Simulation summary

| Crystal | Symmetry | Case | Method | Remark | Result | measured |
|---|---|---|---|---|---|---|
| tetragonal Zn2Mg6TeSe2S5 | No. 115 | - | DD-r2SCANH with spin-orbit coupling | - | computed bandgap 3.11 eV | - |
| F as an interstitial at the interface of ScSi(010) on Si(001) | - | 0.42×10¹⁴ per cm² | DFT-r2SCAN | the Fermi level reaches a band edge; an idealized interface; this method failed its lab check | change in electron barrier height upon doping 0.01 eV | - |
| monoclinic HfZrO4(001) [ferroelectric hafnia (100)] on rhombohedral Sb2TeSe2(0001) | - | - | r2SCAN+rVV10 | - | W_sep 0.316 J/m²; shortest nearest-neighbour distance across the interface 3.23 Å | - |
| orthorhombic Al2BaSe2Te2 | No. 66 | +1% uniaxial strain along [100] | DFT-r2SCAN | - | lowest ω_opt(Γ) (< 0 if imaginary) 29.26 cm-1; relative permittivity εr (electronic contribution, averaged over directions) 5.292; mean long-wavelength refractive index 2.300 | - |
| hexagonal Co3FeSc2 | No. 194 | - | DFT-r2SCAN | - | mass density 6.37 g/cm³ | - |
| cubic Cu3TaSe4(110) on cubic InP(110) | - | - | r2SCAN+rVV10 | - | shortest nearest-neighbour distance across the interface 2.19 Å | - |
| Cs2Sr2AsBi | P4mm | - | DFT-r2SCAN | - | computed largest eigenvalue gap in the neighborhood of the Fermi level 1.351 eV; computed electronic gap between occupied and empty levels 1.351 eV | - |
| orthorhombic Bi3Pd5Ca2 | No. 36 | - | r2SCAN+rVV10 | - | formation energy per atom -0.56 eV per atom | - |
| monoclinic TaEuO4 | No. 13 | - | DFT-r2SCAN | - | C11 294 GPa; C12 96.2 GPa; C13 120 GPa; C22 199 GPa; C23 91.4 GPa; C33 297 GPa | - |
| rhombohedral ordered AlP0.5Sb0.5 | No. 160 | +1.5% uniaxial strain along [0001] | DFT-PBEsol | - | E_strain 1.986 meV/atom; applied uniaxial stress (σ > 0 for tension) 1.732 GPa | - |
| monoclinic Au2Ba4N | No. 11 | - | DFT-r2SCAN | - | mean atoms-in-molecules (AIM) charge on Ba 1.15 e; mean atoms-in-molecules (AIM) charge on Au -1.39 e; mean atoms-in-molecules (AIM) charge on N -1.79 e | - |
| tetragonal Fe2HoB2 | No. 139 | - | DFT-r2SCAN | - | bulk modulus K 148 GPa | - |
| orthorhombic NaKSe | No. 62 | at 300 K | r2SCAN+rVV10 | - | frequency at 50% cumulative lattice thermal conductivity for 100 nm grains 52 cm-1; frequency at 90% cumulative lattice thermal conductivity for 100 nm grains 105 cm-1 | - |
| Si2CGe | C2/m | - | LDA (VWN) | doubtful: a label or description may not fit the structure that was computed | near-Fermi-level density of states (DOS, window half-width ≈ 0.2 eV) 0.269 states/eV per atom | - |
| Mg4SnSiO8 | P3m1 | neutral Li interstitial, 42-atom cell, from the pure elements | r2SCAN+D3(BJ)-ATM | - | formation energy E_f -0.60 eV | - |
| cubic IrRhCr4 | No. 216 | - | DFT-r2SCAN | - | C11 449 GPa; C12 208 GPa; C44 160 GPa | - |
| monoclinic C2H8CaN8O6 | No. 15 | - | r2SCAN+rVV10 | - | energy above hull (E_hull) 331 meV/atom; atomization energy per atom 4.30 eV per atom; mass density 2.02 g/cm³ | - |
| orthorhombic Zn5Mg7Ba | No. 44 | - | DFT-r2SCAN | - | average volume per atom 20.5 Å³/atom | - |
| tetragonal BeHgTe2 | No. 122 | at 300 K | r2SCAN+rVV10 | - | lattice thermal conductivity along the a axis within a single 100 nm grain 1.0 W/m-K; lattice contribution to the thermal conductivity along b within one grain of size 100 nm 1.0 W/m-K; phonon thermal conductivity in the c direction inside one 100 nm grain 0.69 W/m-K | - |
| tetragonal AlTa4Ge | No. 97 | - | PET-OMat-S (machine-learned potential) | - | average volume per atom 17.1 Å³/atom | - |
| monoclinic Ru2Bi5O12 | No. 12 | - | DFT-r2SCAN | - | C11 197 GPa; C12 76.3 GPa; C13 85.6 GPa; C22 224 GPa; C23 93.1 GPa; C33 181 GPa | - |
| tetragonal PtMn2Ta | No. 123 | - | DFT-r2SCAN | - | unscreened Drude plasma energy 3.88 eV; minimum principal-axis bare plasma energy ħω_p,min 3.64 eV; lowest plasmon excitation energy 13.79 eV; total solar absorptance of an opaque surface 42 %; luminous transmittance of a 10 nm thick film 14 %; width of the photon-energy range with hyperbolic dispersion 0.00 eV | - |
| monoclinic ordered SnSe0.25S0.75 | No. 6 | positive charge carriers (holes) | HSE06 + spin-orbit coupling | - | (PF/τ)_max (600 K, abs(S) ≥ 100 μV/K) 11 ×10¹⁰ W/(m K² s) | - |
| AlSiTe3 | P-31m | - | r2SCAN+rVV10 | - | Al 3p PDOS per atom integrated over occupied states 1.9; Si 3p PDOS per atom integrated over occupied states 2.6; Te 5s PDOS per atom integrated over occupied states 1.7; DOS-weighted average of E − E_VBM over occupied Te 5s states -10.58 eV; Te 5p PDOS per atom integrated over occupied states 4.2; DOS-weighted average of E − E_VBM over occupied Te 5p states -2.24 eV | - |
| trigonal GdLi3Sb2 | No. 164 | - | DFT-r2SCAN | - | energy above hull (E_hull) 0.0 meV/atom; atomization energy per atom 3.27 eV per atom; mass density 5.39 g/cm³; SOC-corrected formation energy -0.964 eV per atom | - |
| LiTaO3(10−10) (lithium niobate structure) covered by Ti(0001) | - | - | r2SCAN+rVV10 | - | interfacial distance 1.17 Å | - |
| BaAu2O4 | I41/a | holes | HSE06 + spin-orbit coupling | - | Seebeck coefficient at 900 K and a carrier concentration of 1e+18 cm⁻³ 858 uV/K; Seebeck coefficient at 900 K and a carrier concentration of 1e+19 cm⁻³ 660 uV/K; Seebeck coefficient at 900 K and a carrier concentration of 1e+20 cm⁻³ 462 uV/K; Seebeck coefficient at 900 K and a carrier concentration of 1e+21 cm⁻³ 265 uV/K | - |
| orthorhombic BaSbAs | No. 38 | - | DFT-HSE06 | - | computed bandgap 0.00 eV | - |
| tetragonal RhZr2Hf | No. 123 | - | DFT-PBEsol | - | lowest ω_opt(Γ) (< 0 if imaginary) 106.0 cm-1 | - |
| monoclinic ordered Mg0.25Zn0.75S | No. 6 | - | DFT-HSE06 | - | computed Eg^dir 3.58 eV; computed band gap in the presence of spin-orbit coupling 3.57 eV | Mg0.25Zn0.75S (alloy, P63mc): band gap 3.95 eV (film, 300 K, optical transmission) |
| orthorhombic V2Ag4O7 | No. 61 | on the r2SCAN structure | B3LYP | it relaxed far from the starting structure | computed bandgap 3.11 eV | - |
| Rb2KTlI4 | P2/m | - | r2SCAN shifted to the HSE06 gap + spin-orbit coupling | - | refractive index extrapolated to infinite wavelength 1.87; electronic dielectric constant 3.49; refractive index n (λ = 589 nm) 1.94; long-wavelength Δn 0.011; Δn at 589 nm 0.015; Abbe number 16 | - |